First-principles data

According to DFT-r2SCAN, In2GaAlP4 [R3m] (at 2 GPa) has a calculated smallest direct gap of 1.340 eV.
At the DFT-r2SCAN level, Al1 Ge1 Na1 [P4/nmm] shows a shear modulus of 27 GPa and a Young's modulus of 66 GPa.
Experiment gives Ag1 Bi1 P2 Se6 (R-3) a smallest direct gap of 1.67 eV (20 K, micro-thermoreflectance). According to DFT-HSE06, Ag1 Bi1 P2 Se6 [R-3] has a calculated least direct gap of 2.08 eV.
According to AM05, a nanosheet of Br2 Cr1 Ni1 S2 (remark: doubtful) has a spin polarisation near the Fermi level of -33.53 %.